Within PBEsol+DMFT, FeGa4In (I4/mcm) is found to have an electronic heat capacity coefficient of 22.170 mJ/(mol K²).
Within PBEsol+DMFT, ruthenium diboride (RuB2) (No. 59) is found to have an electronic heat capacity coefficient of 1.458 mJ/(mol K²). In experiments on it, the Sommerfeld coefficient is 1.65 mJ/(mol K²) (from 0.085 to 3 K, from the heat capacity, on a polycrystal).
Within PBEsol+DMFT, the (001) surface plane of ruthenium phosphide (RuP3) (No. 2) (t_film = 18.1 Å) is found to have an electronic heat capacity coefficient of 1.768 mJ/(mol K²).
zirconium vanadium tungsten nitride (ZrV2WN2) (No. 11) was studied in PBEsol+DMFT, where its electronic heat capacity coefficient equals 8.172 mJ/(mol K²).
samarium nickel phosphide (SmNi2P2) (No. 69) (+1% (001) biaxial strain) was studied in PBEsol+DMFT, where its electronic heat capacity coefficient equals 4.490 mJ/(mol K²).
Within PBEsol+DMFT, strontium nickel antimonide (SrNi2Sb2) (No. 139) is found to have an electronic heat capacity coefficient of 6.455 mJ/(mol K²).
Hf4Ti2SiGe3 (Amm2) (-1.2% uniaxial strain along [100]) was studied in PBEsol+DMFT, where its electronic heat capacity coefficient equals 21.67 mJ/(mol K²).
Within PBEsol+DMFT, the Sc-Pt-Ni-Al compound Sc4PtNi2Al (No. 166) is found to have an electronic heat capacity coefficient of 15.536 mJ/(mol K²).